Calculated properties

r2SCAN+rVV10 gives orthorhombic Tl₂LiGeCl₅ [Cmc2₁, No. 36] an energy above hull of 41 meV/atom, a cohesive energy of 3.20 eV/atom, a density of 4.69 g/cm³ and a formation energy with spin-orbit coupling of -1.272 eV/atom.
In the lab, MgCs2H4 (Pnma) shows a volume of 23.59 Å³/atom (diffraction). DFT-r2SCAN predicts that tetragonal MgCs₂H₄ [I4/mmm, No. 139] has a volume of 20 Å³ per atom.
DFT-r2SCAN predicts that rhombohedral PuCaO₄ [R3̄m, No. 166] has an energy of formation of -3.0 eV per atom.
r2SCAN+rVV10 gives orthorhombic C₃H₆ClN₃O₄ [Cmc2₁, No. 36] an energy above hull of 590 meV/atom, a cohesive energy of 4.02 eV/atom and a density of 1.85 g/cm³.